Simulation summary

CH7Al3O (P-1), in the unit cell of CH7Ga3O by r2SCAN+D3(BJ) => calculated minimum direct band gap 2.404 eV
SnZnSe2 (P3m1) by HSE06 hybrid DFT => calculated minimum direct band gap 1.045 eV
GaCsTe2 (P42/m) by HSE06 hybrid DFT => calculated minimum direct band gap 2.344 eV, mh* (harmonic average over directions) 1.748 m_e
Sr2SnO4 (P21/c), +0.8% uniaxial strain along [010] by HSE06 hybrid DFT => calculated minimum direct band gap 4.082 eV [experiment: unstrained Sr2SnO4 (Cmce): optical gap 4.6 eV (roughly, at an unstated temperature, by optical absorption)]
Rb3SbF6 (R3), under biaxial strain of +2% in the (0001) plane, other dimensions fixed by HSE06 hybrid DFT => calculated minimum direct band gap 5.726 eV, ΔE vs. the undeformed cell 2.661 meV/atom, average in-plane stress (σxx + σyy)/2 (tensile > 0) 1.165 GPa
GaAl3O6 (Pc), -1% axial strain in the [010] direction by HISS => calculated minimum direct band gap 7.619 eV [experiment: GaAl3O6 (alloy, R-3c): band gap 7.88 eV (film, XPS energy-loss onset)]
C3H6N10O3 (P1), at 4 GPa by DD-r2SCANH => calculated minimum direct band gap 3.452 eV
HgCu2GeSTe3 (Cm) by HSE06 hybrid DFT (remark: doubtful) => calculated minimum direct band gap 0.502 eV
ZrSi4C5 (I-4), in the unit cell of TiSi4C5 by LAK => calculated minimum direct band gap 2.639 eV
Al2In3AsSb4(100) (I-4m2), film thickness 8.9 Å by r2SCAN+D3(BJ)-ATM => calculated minimum direct band gap 0.810 eV
BeZnPbTe3 (Cc), on the lattice of BeZnCdTe3 by GLLB-SC => calculated minimum direct band gap 1.635 eV
GaAlN2 (Pmmn), -3% biaxial strain in the (100) plane, other dimensions held by HSE06 hybrid DFT => calculated minimum direct band gap 4.038 eV
OII-hafnium(IV) oxide by HSE06 hybrid DFT => calculated minimum direct band gap 4.931 eV [experiment: HfO2 (monoclinic, P21/c): smallest direct gap 5.61 eV (powder, 300 K, diffuse reflectance)]
Ge5Si3 (Cm) by DFT (PBEsol) => calculated minimum direct band gap 0.594 eV
elemental nitrogen (N) (C2/c), at 2 GPa by rVV10 => calculated minimum direct band gap 6.866 eV [experiment: N2 (Pa-3): optical gap 8.5 eV (film, 6 K, VUV absorption)]
TiSc2SrO6 (P-3m1), in the unit cell of SrSc2HfO6 by DD-r2SCANH => calculated minimum direct band gap 3.996 eV
In2ScLaO6 (R-3), uniaxial ε_[11-20] = +1.6%, ε⊥ = 0 by HSE06 hybrid DFT => calculated minimum direct band gap 4.438 eV
osmium tetraphosphide (OsP4) (C2221) by r2SCAN+rVV10 => calculated minimum direct band gap 1.253 eV [experiment: OsP4 (h, triclinic, P-1): band gap 0.6 eV (powder, 450 to 500 K, thermal gap, twice the resistivity activation energy, resistivity vs temperature)]
Rb2SbF5 (Cmcm), (001) surface, 6.8 Å film by HSE06 hybrid DFT => calculated minimum direct band gap 5.085 eV
UBi2O6 (P-3m1) by HISS => calculated minimum direct band gap 3.750 eV, mh* (harmonic average over directions) 1.295 m_e
Ti2ZrHfO8 (P422) by HSE06 hybrid DFT => calculated minimum direct band gap 4.741 eV
Pb2ZrSnO6 (Pmm2), +1% biaxial strain in the (001) plane by MS1 => calculated minimum direct band gap 3.029 eV
CsAlSe2 (Ama2), (110) surface, 11.0 Å film by HSE06 hybrid DFT => calculated minimum direct band gap 3.228 eV
wurtzite CdTe (P63mc) by GLLB-SC => calculated minimum direct band gap 1.374 eV [experiment: CdTe (P63mc): band gap 1.47 eV (film, UV-Vis absorption)]